Computed values

Task: estimate the HSE06 hybrid DFT result for KMgCrBr6 [P-31c].
Answer: calculated energy band gap 3.28 eV

Task: estimate the HSE06+D3 result for C3BrN [P21/m] (on the lattice of C3ClN).
Answer: calculated energy band gap 4.67 eV

Task: estimate the HSE06 hybrid DFT result for VSe2 [P63/mmc].
Answer: calculated energy band gap 0.00 eV

Experimentally, LiGaO2 (Pna21) has a band gap of 5.6 eV (powder, optical band gap).
Task: estimate the HSE06 hybrid DFT result for α-LiGaO2.
Answer: calculated energy band gap 5.92 eV